| Crystal | Space group | System | Method | Result | measured |
|---|---|---|---|---|---|
| C2H18N8O8P2 | P-1 | - | r2SCAN+rVV10 | number of 2p electrons per oxygen atom in filled states 5.0; occupied O 2p band center relative to the valence band maximum -3.42 eV; number of 2p electrons per nitrogen atom in filled states 4.0; occupied N 2p band center relative to the valence band maximum -4.85 eV | - |
| Ra2Cu2PuS5 | C2/m | - | r2SCAN+rVV10 | spin splitting between the valence band edges 0.09 eV; opposite-spin conduction band edge above the CBM 1.17 eV | - |
| Co3GaHf2 | P63/mmc | - | r2SCAN | interband ε2 at 3 eV 16; interband ε2 at 5 eV 8.7 | - |
| Au10In2Sr | Fmmm | - | r2SCAN | Vzz(Sr) 1.95 ×10²¹ V/m²; ηQ(Sr) 0.53; Sr NQCC (absolute value) 14.4 MHz; highest-frequency Sr NQR line 2.34 MHz; Vzz(In) 3.37 ×10²¹ V/m²; ηQ(In) 0.97 | - |
| O4TiV2 | Fd-3m | - | r2SCAN+U | bulk modulus B 181 GPa | - |
| manganese sesquioxide (Mn2O3) | R-3 | - | r2SCAN+U | G 72.0 GPa; Young's modulus E 190 GPa; Poisson's ratio ν 0.32; density ρ 5.11 g/cm^3; modulus of hydrostatic compression 175 GPa; universal anisotropy 0.38 | Mn2O3 (Ia-3): bulk modulus 169.1 GPa (powder, synchrotron X-ray diffraction in a diamond anvil cell); Mn2O3 (α, Ia-3): density 4.89 g/cm³ (298 K) |
| Au2Ba8RhSb | P2/m | - | r2SCAN | Vzz(Rh) -2.68 ×10²¹ V/m²; Vzz(Sb) 6.07 ×10²¹ V/m²; ηQ(Sb) 0.44; Sb NQCC (absolute value) 79.7 MHz; highest-frequency Sb NQR line 23.1 MHz | - |
| CdF6LiMg | P42nm | - | HSE06 | largest magnitude of the magnetisation integrated over one F-centred atomic sphere 0.21 μ_B; largest magnitude of the magnetisation integrated over one Cd-centred atomic sphere 0.19 μ_B | - |
| RuRhPt | I4mm | - | r2SCAN | L* 90; color coordinate a* 0.00; colour coordinate b* 2; chroma C* 2 | - |
| Cs2NbOF5 | I4mm | - | r2SCAN | formation energy per atom -3.3 eV per atom | - |
| Al7Cu2Hf3 | R-3m | - | r2SCAN | atomic volume 16 Å³/atom | - |
| Al2MgPd2Zr | P-3m1 | - | r2SCAN | number of 4d electrons per zirconium atom in filled states 3.1; normalized first moment of the occupied Zr 4d projected density of states about EF -2.09 eV; number of 4d electrons per palladium atom in filled states 9.3; normalized first moment of the occupied Pd 4d projected density of states about EF -3.72 eV; number of 3p electrons per aluminum atom in filled states 2.5; normalized first moment of the occupied Al 3p projected density of states about EF -2.85 eV | - |
| PdRhTa2 | P4/mmm | - | PBEsol | elastic-constant Debye temperature TD 327.9 K | - |
| Fe3Pd6Au | P21/m | - | r2SCAN | average Bader charge of Fe 0.79 e; average Bader charge of Pd -0.35 e; average Bader charge of Au -0.28 e | - |
| LaIr3Zn2 | P6/mmm | - | r2SCAN | G 72.3 GPa; Young's modulus E 191 GPa; Poisson's ratio ν 0.32; density ρ 13.5 g/cm^3; modulus of hydrostatic compression 178 GPa; universal anisotropy 0.12 | - |
| GeO28S8Sr2 | P21/c | - | r2SCAN | bulk modulus B 24 GPa | - |
| BeP | C2/m | - | r2SCAN | average atomic basin volume of beryllium from Bader analysis 2.2 Å^3; average atomic basin volume of phosphorus from Bader analysis 27.6 Å^3 | - |
| L12 InNi3 (221) | - | - | r2SCAN | work function 4.4 eV | - |
| CdMgTe2 | Pmn21 | hole carriers | r2SCAN with spin–orbit coupling | largest ratio of power factor to scattering time at room temperature 6.0 ×10¹⁰ W/(m K² s); largest ratio of power factor to scattering time at 600 K 17 ×10¹⁰ W/(m K² s); largest ratio of power factor to scattering time at 900 K 28 ×10¹⁰ W/(m K² s) | - |
| Al3S14Y6 | P3 | - | r2SCAN | net spin moment 0.0 μB per atom | - |
| Ba3Mn2O9Pt | R-3m | - | r2SCAN | Néel transition temperature 98 K | - |
| NbSnSb | Fmmm | - | r2SCAN | interband ε2 at 3 eV 23; interband ε2 at 5 eV 13 | - |
| yttrium orthovanadate (YVO4) | Cmcm | - | r2SCAN | elastic constant C11 178 GPa; elastic constant C12 44.8 GPa; elastic constant C13 78.0 GPa; elastic constant C22 72.4 GPa; elastic constant C23 39.3 GPa; elastic constant C33 147 GPa | - |
| Nb3S5Se5Sn2 | P3m1 | - | r2SCAN+D3(BJ) | wavenumber of the lowest-lying optical phonon at the Brillouin zone centre (negative if imaginary) 15.76 1/cm | - |